We ran HSE06 on a configurationally random alloy of Ba2LaRu0.5Bi0.5O6 in P-1 and found that its computed band gap Eg is 2.8 eV. When CoIrNb2 in P4/mmm is calculated with HSE12s, the computed band gap Eg is 0.0 eV. When Ca2PdCu4As3 in P-4m2 is calculated with r2SCAN, the computed band gap Eg is 0.0 eV. We ran HSE06 on Ag2MnF8 in C2/m and found that its computed band gap Eg is 2.5 eV. When AlBiTeZn in R3m (on the lattice of ZnAlSbTe) is calculated with OFR2, the computed band gap Eg is 0.8 eV. We ran r2SCAN on Ag2BiTeO6 in R-3 and found that its computed band gap Eg is 0.0 eV. We ran G0W0@PBE on yellow-phase cesium tin iodide (on the r2SCAN+rVV10 structure) and found that its computed band gap Eg is 3.2 eV. We ran r2SCAN0 on GeIn2Li2Se6 in Cc (on the r2SCAN+rVV10 structure) and found that its computed band gap Eg is 3.0 eV. In experiments on it, the band gap is 2.3 eV. We ran HSE06 on CaFe2O4-type NaO4Ru2 and found that its computed band gap Eg is 0.0 eV. We ran LDA on argyrodite BrLi6O5P (on the lattice of Li6PO5Cl) and found that its computed band gap Eg is 5.4 eV. We ran r2SCAN on HfSiO4 in Cmmm and found that its computed band gap Eg is 2.4 eV. In the lab, HfSiO4 (amorphous) shows a band gap of 6.0 eV. When CuMnRbSSe2 in P2_1/m is calculated with HSE06, the computed band gap Eg is 0.0 eV. We ran r2SCAN on Hf2Co2Al in Cmmm and found that its computed band gap Eg is 0.0 eV. When CaNiSn3 in Cmmm is calculated with r2SCAN, the computed band gap Eg is 0.0 eV. When Al8SiO14 in Pmc21 is calculated with r2SCAN, the computed band gap Eg is 4.0 eV. We ran r2SCAN on Ca2NNd2O3 in R-3m (remark: 4f levels left out) and found that its computed band gap Eg is 0.0 eV. When K2SrSnTe4 in I-42m (+1.5% uniaxial strain along [100]) is calculated with HISS+SOC, the computed band gap Eg is 1.9 eV. We ran DD-RSH-CAM on cadmium metaniobate in Amm2 and found that its computed band gap Eg is 6.8 eV. We ran HSE06 on a (001) slab of copper antimony disulfide in C2/c (10.6 Å film) (remark: doubtful) and found that its computed band gap Eg is 0.6 eV. When CuSbS2 (Pnma) is measured, the optical gap is 1.5 eV (surface oxidised to antimony oxide, optical measurements). We ran an optimally tuned hybrid with spin-orbit coupling on Cd2SeTe in I-42d and found that its computed band gap Eg is 1.7 eV. We ran r2SCANh on CsNbS5 in P2_1/c and found that its computed band gap Eg is 2.2 eV. We ran r2SCAN on CoPd17Si9 in Amm2 and found that its computed band gap Eg is 0.0 eV. When 2H-molybdenum disulfide in P6_3/mmc is calculated with GW (G0W0@r2SCAN), the computed band gap Eg is 1.4 eV. When P3PbSbSiZn2 in P1 is calculated with SCAN0, the computed band gap Eg is 1.2 eV. We ran QSGW on GeO4Si in I-4 (1 + 1 superlattice) and found that its computed band gap Eg is 9.8 eV. When cubic double perovskite barium yttrium tantalate is calculated with G0W0 with spin-orbit coupling, the computed band gap Eg is 5.5 eV. Measurements on it find a band gap of 4.6 eV (powder, diffuse reflectance). When N2OZr2 in C2/m is calculated with r2SCAN, the computed band gap Eg is 2.1 eV. We ran HSE06 on Mn2O9Sr3Ti in P-3m1 and found that its computed band gap Eg is 2.8 eV. We ran HISS on alpha′-Ag3In (+3.38% shear strain between [001] and [110]) and found that its computed band gap Eg is 0.0 eV. We ran r2SCAN on CoNi3 in R-3m and found that its computed band gap Eg is 0.0 eV. When BCl6Ti4 in P-42_1m is calculated with HSE06, the computed band gap Eg is 0.7 eV. When InNa3Sb2 in Ibam is calculated with HSE06, the computed band gap Eg is 0.6 eV.